Computed values

Task: estimate the r2SCAN+rVV10 result for Ca2SiO4 (100) grown on TlErS2 (0001).
Answer: work of separation 0.52 J m⁻², shortest interatomic distance across the interface 2.57 Å and interface dipole Δ -0.86 eV

Task: estimate the r2SCAN+rVV10 result for amorphous P0.05Se0.68S0.27 (remark: a learned potential made the glass; its conductivities tend to be high).
Answer: Cahill minimum lattice thermal conductivity at 300 K 0.24 W/mK, Cahill-Pohl lower limit to the thermal conductivity at high T 0.24 W/mK, longitudinal sound velocity 2.05 km/s and transverse elastic wave velocity 1.10 km/s

Task: estimate the r2SCAN+rVV10 result for AgAlTe2 (110) grown on ZnTe (110).
Answer: work of separation 0.807 J m⁻², shortest interatomic distance across the interface 2.60 Å and interface dipole Δ 0.0875 eV

Task: estimate the r2SCAN+rVV10 result for WC (10-10) grown on Tb (10-10).
Answer: work of separation 4.17 J m⁻², shortest interatomic distance across the interface 2.43 Å and contact potential difference 2.09 eV

Q: What does r2SCAN+U give for Rb2Co(SeO4)2·6H2O (P21/c)?
A: The volume is 11.6 Å³/atom.
As measured, Rb2Co(SeO4)2·6H2O (P21/c) has a volume of 11.69 Å³/atom (293 K, diffraction).

Task: estimate the r2SCAN result for SrScB12 (P4/mmm).
Answer: resistivity × MFP, worst axis 55.6 ×10⁻¹⁶ Ω m²

Q: What does r2SCAN give for PdCrS2 (P63/mmc)?
A: The density of states at the Fermi energy is 0.48 per eV per atom.

Task: estimate the r2SCAN result for Cd2AuPuO6 (C2/m).
Answer: saturation magnetization 0.24 T

Q: What does r2SCAN give for AlFeH6K (P312)?
A: The Al-site Vzz is 3.81 ×10²¹ V/m², the asymmetry parameter of the electric field gradient at Al is 0.00, the magnitude of CQ(Al) is 13.5 MHz, the highest nuclear quadrupole resonance frequency of aluminum is 4.05 MHz, the H-site Vzz is 0.90 ×10²¹ V/m² and the asymmetry parameter of the electric field gradient at H is 0.90.

Q: What does r2SCAN give for Mo5Ta6Ti (Cmmm)?
A: The DOS at EF with SOC is 0.89 per eV per atom.

Task: estimate the r2SCAN+U+SOC result for Ba2Ni3O8 (C2/m) (remark: The undoped crystal's own electrons and holes change the coefficient by 10 μV/K or more up to 10¹⁸ per cm³ at 600 K and up to 10¹⁹ at 900 K, and the second set's often at heavier doping and lower temperature too. Those values hang on the gap, and on giving electrons and holes the same relaxation time. HSE06 gives these bands a gap of 2.23 eV).
Answer: undoped Seebeck coefficient at 600 K 12 uV/K and undoped Seebeck coefficient at 900 K -36 uV/K

Task: estimate the r2SCAN with HSE06 band edges result for O vacancy in Sr2Bi2O7 (Imma) (site 8h at 0 0.09 0.27, in equilibrium with the phases into which the crystal would decompose).
Answer: formation energy at the VBM for charge state +2 -2.12 eV

Task: estimate the MACE-MPA-0 (machine-learned potential) result for AuV (P4/mmm).
Answer: minimum optical phonon frequency ω_min at the Γ point (imaginary modes negative) 121.2 cm⁻¹

Task: estimate the PBEsol result for the (001) facet of pyroxene-type FeGeO3 (film 5.0 angstroms in thickness).
Answer: surface electron affinity χ 4.48 eV

Task: estimate the GW (G0W0@r2SCAN) result for SnSi2 (I-4m2) (+2% biaxial strain in the (001) plane, other dimensions held).
Answer: calculated band gap 0.76 eV

Q: What does PBEsol give for B3LaO6 (C2/c)?
A: The shear modulus is 54 GPa and the Young modulus is 142 GPa.

Q: What does r2SCAN give for Cd2Li3O6Sb (C2/m)?
A: The enthalpy of formation is -1.74 eV atom⁻¹.

Q: What does r2SCAN+U+rVV10 give for TaVBr6 (P-31m)?
A: The enthalpy of formation is -1.07 eV atom⁻¹.

Q: What does OFR2 give for MgPb2SeTe2 (I4/mmm) (remark: doubtful: it includes the strain energy of another functional's geometry)?
A: The enthalpy of formation is -0.61 eV atom⁻¹.

Task: estimate the r2SCAN+rVV10 result for Br5KSrTl2 (Cmc21).
Answer: Sr–Br nearest-neighbor distance 3.01 Å, K–Br nearest-neighbor distance 3.08 Å and Tl–Br nearest-neighbor distance 3.23 Å

Task: estimate the r2SCAN result for the (211) facet of Ga2Ta3 (P4/mbm) (top layer Ta, then Ta and 2 Ga).
Answer: electron work function 4.35 eV

Task: estimate the r2SCAN+rVV10 result for BiInPb2S5 (Cmc21).
Answer: energy above the ground-state hull 18 meV atom⁻¹, cohesive energy 3.61 eV atom⁻¹, mass density 6.71 g/cm³ and ΔEf with SOC -0.540 eV atom⁻¹

Task: estimate the r2SCAN result for Ag3Ga4InLa2 (P-4m2).
Answer: reflectivity at 450 nm 52 %, reflectivity at 550 nm 52 %, reflectivity at 633 nm 56 % and reflectivity at 650 nm 56 %

Task: estimate the HSE06+SOC result for valence-band holes in BaGeO9Si3 (P-6c2).
Answer: (S²σ/τ)_max at T = 300 K 12 ×10¹⁰ W/(m K² s), (S²σ/τ)_max at T = 600 K 24 ×10¹⁰ W/(m K² s) and (S²σ/τ)_max at T = 900 K 30 ×10¹⁰ W/(m K² s)

Task: estimate the r2SCAN+U and HSE06 result for Bi6FeNb3O18 (P1) (remark: signs depend on the cell's orientation).
Answer: piezoelectric constant d31 -0.5 pC/N, piezoelectric constant d32 -0.4 pC/N, piezoelectric constant d33 12.4 pC/N, piezoelectric constant d34 -0.2 pC/N, piezoelectric constant d35 2.3 pC/N and piezoelectric constant d36 -4.0 pC/N

Task: estimate the r2SCAN shifted to the HSE06 gap result for LiS8Y5 (I-4).
Answer: ordinary refractive index at 589 nm 2.76 and refractive index along the c axis at 589 nm 2.79

Q: What does r2SCAN give for GeLaSn (Cmcm)?
A: The average atomic basin volume of lanthanum from Bader analysis is 24.4 Å^3, the average atomic basin volume of tin from Bader analysis is 31.9 Å^3 and the average atomic basin volume of germanium from Bader analysis is 25.1 Å^3.

Q: What does HSE06 give for GaAs (110)/ZnSnP2 (110) (remark: not checked against measurements)?
A: The Ev(GaAs) - Ev(ZnSnP2) is 0.32 eV and the Ec(GaAs) - Ec(ZnSnP2) is -0.06 eV.
As measured, the interface of GaAs with ZnSnP2 has a valence band offset of 0.13 eV (GaAs's edge is the higher, staggered gaps) and a conduction band offset of 0.03 eV (in size, staggered gaps).

Q: What does r2SCAN give for the (110) facet of AuMn2Zr3 (P4/mmm) (film 8.9 angstroms in thickness) (remark: doubtful)?
A: The E_surf is 1.04 J m⁻².

Q: What does r2SCAN give for Ga2Sn (P63/mmc)?
A: The DOS at EF with SOC is 0.41 per eV per atom.

Q: What does r2SCAN+U give for F8H2MoNa (Cccm)?
A: The Mo 4d electron count per atom (filled states) is 3.1, the band center ε_4d − E_VBM of occupied Mo states is -5.35 eV, the H 1s electron count per atom (filled states) is 0.2, the band center ε_1s − E_VBM of occupied H states is -7.57 eV, the F 2p electron count per atom (filled states) is 5.5 and the band center ε_2p − E_VBM of occupied F states is -4.20 eV.

Task: estimate the HSE06, on the structure from HSEsol result for TiPoO4 (Cmc21).
Answer: ε∞ (HSE06) 5.56